{"formula": "AgH₃C₅O₃S", "sg": "P1̄", "xc": "r2SCAN", "volume [Å³/atom]": 11.1, "observed": "volume 10.92 Å³/atom (293 K, diffraction)"}
{"formula": "LaH₂Br", "sg": "R3̄m", "xc": "vdW-DF2", "volume [Å³/atom]": 20.1}